DFT results

r2SCAN+rVV10 predicts that Y3SbAs2 in Immm has a 4d-projected local density of states at the Fermi level per eV per yttrium atom of 0.11, a 5s-projected local density of states at the Fermi level per eV per antimony atom of 0.00, a 5p-projected local density of states at the Fermi level per eV per antimony atom of 0.11, a 4s-projected local density of states at the Fermi level per eV per arsenic atom of 0.00 and a 4p-projected local density of states at the Fermi level per eV per arsenic atom of 0.068. r2SCAN+rVV10 gives C2H6AlCl3Te in Pbcm an electron effective mass m* of 1.10 m_e. DFT-r2SCAN gives CdF5Rh in C2/c a formation energy of -2.05 eV atom⁻¹. DFT-r2SCAN predicts that Au3InPd2 in P-6m2 has a lowest optical phonon frequency at Γ (imaginary shown as negative) of 34.83 1/cm. DFT-r2SCAN predicts that BrF4Pb2Tl in P4/mmm has a formation energy of -2.11 eV atom⁻¹. DFT-r2SCAN gives Au3In4La2Pd in P-4m2 an imaginary part of the dielectric constant due to interband transitions at 3 eV of 11 and an imaginary part of the dielectric constant due to interband transitions at 5 eV of 6.2. DFT-r2SCAN predicts that Al8NbZr3 in R3m has a niobium electric field gradient (Vzz) of -0.08 ×10²¹ V/m², a quadrupole asymmetry parameter for niobium of 0.00, an unsigned quadrupole coupling constant (QCC) of Nb of 0.624 MHz and a maximum niobium nuclear quadrupole resonance (NQR) frequency of 0.104 MHz. DFT-r2SCAN predicts that AlIr2PdZn2Zr3 in Amm2 has a shear elastic modulus of 45.1 GPa, an elastic modulus (E) of 123 GPa, a Poisson's ratio ν of 0.37, a crystallographic density Dx of 9.92 g/cm³, a K of 156 GPa and a universal anisotropy index (5G_V/GR + KV/KR − 6) of 3.4. DFT-r2SCAN gives C2SnZr3 in P63/mmc an elastic constant C11 of 310 GPa, an elastic constant C12 of 84.0 GPa, an elastic constant C13 of 86.6 GPa, an elastic constant C33 of 285 GPa and an elastic constant C44 of 105 GPa. DFT-r2SCAN gives CuNa3O12Ta4 in R3 a formation energy of -2.72 eV atom⁻¹. DFT-PBEsol predicts that the (001) surface of Ti5Nb2 in C2/c (13.4 Å film) has a work function of 3.60 eV. DFT-r2SCAN predicts that C3MoY3 in Cmcm has a ρλ along the worst axis of 91.2 ×10⁻¹⁶ Ω m² and a transport spin polarisation of 18 %. evGW@r2SCAN gives CIN in Pmmn a calculated E_gap of 8.30 eV. DFT-r2SCAN gives Heusler Fe2SnTi a crystallographic density Dx of 8.601 g/cm³, a mean nearest-neighbour distance of 2.594 Å, an a-axis length of 5.990 Å and a mean bond length between the Sn site and its 8 nearest neighbours of 2.594 Å. In experiments on it, a = 6.063 Å (powder, 295 K). DFT-r2SCAN predicts that LaZn2 in Imma has a one-dimensional r.m.s. amplitude of vibration of lanthanum atoms at 298 K of 0.111 Å and a one-dimensional r.m.s. amplitude of vibration of zinc atoms at 298 K of 0.112 Å. r2SCAN+rVV10 gives MnRb2S2 in Ibam an elastic constant C44 of 3.9 GPa, an elastic constant C55 of 14.5 GPa and an elastic constant C66 of 6.3 GPa. rMGGAC gives sphalerite TeZn a calculated E_gap of 2.79 eV. In experiments on it, the band gap is 2.26 eV (298 K). DFT-r2SCAN predicts that RhRuTa2 in C2/m has a minimum tantalum–rhodium bond distance d_min of 2.67 Å and a minimum tantalum–ruthenium bond distance d_min of 2.67 Å. DFT-r2SCAN gives Ag4S3SeSn2Te2 in P1 an average volume per atom of 27.9 Å^3/atom. r2SCAN+rVV10 predicts that a disordered solid solution of Cd0.938V0.062S in P63mc has an average volume per atom of 24.8 Å^3/atom. r2SCAN with HSE06 band edges gives the HfN/AlGaAs2(110) contact (remark: this method failed a lab check: a barrier's change between two contacts on one III–V crystal; this method failed a lab check: a barrier's change between two nitrides or other such compounds on Si or Ge) a barrier height ΦBn of 0.88 eV and a barrier height ΦBp of 0.86 eV. r2SCAN+U predicts that Mn4O24P7 in P-1 has an electron m* at 5° relative to [111] of 2.9 m_e, an electron m* at 4° relative to [10−1] of 13 m_e and an electron m* at 9° relative to [1−11] of 32 m_e. DFT-r2SCAN gives AuHfPt2 in P4/mmm an absorption cross section per unit volume of a small sphere in water from 400 to 700 nm of 10 μm²/μm³ and an absorption cross section per unit volume of a small sphere in water from 700 to 1350 nm of 5.4 μm²/μm³. DFT-r2SCAN predicts that amorphous Ta71N29 (remark: a learned potential made the glass; some cells are partly ordered) has a mass density ρm of 15.0 g/cm³. r2SCAN with HSE06 band edges predicts that H_i in spodumene (AlLiO6Si2) has a (1−/1+) charge transition level above the VBM of 4.89 eV and a (1−/1+) charge transition level below the CBM of 2.65 eV. DFT-r2SCAN gives Sr3Au2Sn7 in P2/m an imaginary part of the dielectric constant due to interband transitions at 0.5 eV of 82, an imaginary part of the dielectric constant due to interband transitions at 0.75 eV of 64, an imaginary part of the dielectric constant due to interband transitions at 1 eV of 52, an imaginary part of the dielectric constant due to interband transitions at 1.25 eV of 36, an imaginary part of the dielectric constant due to interband transitions at 1.5 eV of 26 and an imaginary part of the dielectric constant due to interband transitions at 2 eV of 18. HSE06 + SOC gives electron carriers in AuBiNa2 in Cmcm a max. power factor/τ (T = 300 K) of 8.6 ×10¹⁰ W/(m K² s), a max. power factor/τ (T = 600 K) of 26 ×10¹⁰ W/(m K² s) and a max. power factor/τ (T = 900 K) of 51 ×10¹⁰ W/(m K² s). r2SCAN+U predicts that AgNi2O6Ru in R3 has an average volume per atom of 10.7 Å^3/atom. DD-r2SCANH predicts that CdHgZn2Se4 in P3m1 (at 6 GPa) has a calculated minimum direct band gap of 1.544 eV. DFT-PBEsol predicts that SSeZn2 in Cm (Cm-type order, 44% pairs of dissimilar atoms) has an average volume per atom of 20.7 Å^3/atom. r2SCAN+rVV10 gives BiPo2Tl in R-3m an average volume per atom of 36.6 Å^3/atom. DFT-HSE06 predicts that Co2Rh3 in Cmmm (remark: doubtful) has a formation energy of -0.12 eV atom⁻¹.